In experiments on CdTe (F-43m), the thermal conductivity is 7.5 W/(m K) (300 K).
Q: What does r2SCAN+rVV10 give for CdTe in #181 (T = 300 K)?
A: The κ_L is 1.2 W m⁻¹ K⁻¹, the isotopically pure κ_ph is 1.2 W m⁻¹ K⁻¹, the κ_lat (grain size 100 nm) is 0.94 W m⁻¹ K⁻¹, the phonon thermal diffusivity D_ph is 0.94 mm²/s, the volumetric heat capacity at constant volume is 1.31 MJ/(m³ K) and the heat-capacity-weighted anharmonic phonon linewidth as a percentage of frequency is 5.9.

Task: estimate the r2SCAN meta-GGA result for Na₂PdH₄ in #139 (T = 300 K).
Answer: κ_L 4.0 W m⁻¹ K⁻¹, isotopically pure κ_ph 4.1 W m⁻¹ K⁻¹, κ_lat (grain size 100 nm) 3.3 W m⁻¹ K⁻¹, phonon thermal diffusivity D_ph 2.1 mm²/s, volumetric heat capacity at constant volume 1.88 MJ/(m³ K) and heat-capacity-weighted anharmonic phonon linewidth as a percentage of frequency 5.5

Q: What does r2SCAN meta-GGA give for K₃Cu₃As₂ in #166 (T = 300 K)?
A: The κ_L,a is 0.68 W m⁻¹ K⁻¹, the lattice thermal conductivity along [010] is 0.68 W m⁻¹ K⁻¹ and the lattice thermal conductivity along the c axis is 0.62 W m⁻¹ K⁻¹.

Task: estimate the r2SCAN+rVV10 result for BiInS3 in Pnma (at 300 K).
Answer: κ_L,a 1.2 W m⁻¹ K⁻¹, lattice thermal conductivity along [010] 2.5 W m⁻¹ K⁻¹ and lattice thermal conductivity along the c axis 0.96 W m⁻¹ K⁻¹

Task: estimate the r2SCAN+rVV10 result for ordered Mg₀.₅Hg₀.₅Se in #31 (T = 300 K).
Answer: κ_L 1.1 W m⁻¹ K⁻¹, isotopically pure κ_ph 1.2 W m⁻¹ K⁻¹, κ_lat (grain size 100 nm) 0.95 W m⁻¹ K⁻¹, phonon thermal diffusivity D_ph 0.80 mm²/s, volumetric heat capacity at constant volume 1.43 MJ/(m³ K) and heat-capacity-weighted anharmonic phonon linewidth as a percentage of frequency 5.9

Task: estimate the r2SCAN meta-GGA result for GdMoO₄F in #14 (T = 600 K).
Answer: κ_L,a 1.3 W m⁻¹ K⁻¹, lattice thermal conductivity along [010] 1.2 W m⁻¹ K⁻¹ and lattice thermal conductivity along the c axis 1.4 W m⁻¹ K⁻¹

Q: What does r2SCAN+rVV10 give for PdSe2O5 in C2/c (at 600 K)?
A: The κ_L,a is 1.5 W m⁻¹ K⁻¹, the lattice thermal conductivity along [010] is 1.8 W m⁻¹ K⁻¹ and the lattice thermal conductivity along the c axis is 2.6 W m⁻¹ K⁻¹.

Task: estimate the r2SCAN meta-GGA result for Ba₂NbWN₅ in #36 (T = 600 K).
Answer: κ_L,a 3.4 W m⁻¹ K⁻¹, lattice thermal conductivity along [010] 1.0 W m⁻¹ K⁻¹ and lattice thermal conductivity along the c axis 1.2 W m⁻¹ K⁻¹

Task: estimate the r2SCAN+U result for MgMnTi₂O₆ in #146 (T = 300 K).
Answer: κ_L,a 8.6 W m⁻¹ K⁻¹, lattice thermal conductivity along [010] 8.6 W m⁻¹ K⁻¹ and lattice thermal conductivity along the c axis 7.6 W m⁻¹ K⁻¹

Q: What does r2SCAN+rVV10 give for K2NaInAs2 in Ibam (at 300 K)?
A: The κ_L is 1.7 W m⁻¹ K⁻¹, the isotopically pure κ_ph is 1.7 W m⁻¹ K⁻¹, the κ_lat (grain size 100 nm) is 1.3 W m⁻¹ K⁻¹, the phonon thermal diffusivity D_ph is 1.2 mm²/s, the volumetric heat capacity at constant volume is 1.39 MJ/(m³ K) and the heat-capacity-weighted anharmonic phonon linewidth as a percentage of frequency is 2.2.

Q: What does r2SCAN meta-GGA give for cristobalite-type BPO₄ (T = 600 K)?
A: The κ_L,a is 23 W m⁻¹ K⁻¹, the lattice thermal conductivity along [010] is 23 W m⁻¹ K⁻¹ and the lattice thermal conductivity along the c axis is 20 W m⁻¹ K⁻¹.

Task: estimate the r2SCAN meta-GGA result for Cu₂MgSiSeS₃ in #8 (T = 300 K).
Answer: κ_L,a 5.5 W m⁻¹ K⁻¹, lattice thermal conductivity along [010] 5.7 W m⁻¹ K⁻¹ and lattice thermal conductivity along the c axis 5.2 W m⁻¹ K⁻¹

Q: What does r2SCAN+rVV10 give for Sr2MnHfSe5 in Cmc21 (at 300 K)?
A: The κ_L,a is 1.8 W m⁻¹ K⁻¹, the lattice thermal conductivity along [010] is 0.76 W m⁻¹ K⁻¹ and the lattice thermal conductivity along the c axis is 0.69 W m⁻¹ K⁻¹.

Q: What does r2SCAN meta-GGA give for K₂Ge(IO₃)₆ in #148 (T = 600 K)?
A: The κ_L,a is 1.1 W m⁻¹ K⁻¹, the lattice thermal conductivity along [010] is 1.1 W m⁻¹ K⁻¹ and the lattice thermal conductivity along the c axis is 0.98 W m⁻¹ K⁻¹.

Q: What does r2SCAN+U+rVV10 give for O3-NiO₂ (T = 600 K)?
A: The κ_L,a is 170 W m⁻¹ K⁻¹, the lattice thermal conductivity along [010] is 170 W m⁻¹ K⁻¹ and the lattice thermal conductivity along the c axis is 2.6 W m⁻¹ K⁻¹.

Experiment gives In0.5Ga0.5As (alloy, F-43m) a thermal conductivity of 0.05 W/(cm K) (polycrystal, lattice part, minimum of the alloy series).
Task: estimate the r2SCAN+rVV10 result for ordered In₀.₅Ga₀.₅As in #122 (T = 300 K).
Answer: κ_L,a 17 W m⁻¹ K⁻¹, lattice thermal conductivity along [010] 17 W m⁻¹ K⁻¹ and lattice thermal conductivity along the c axis 15 W m⁻¹ K⁻¹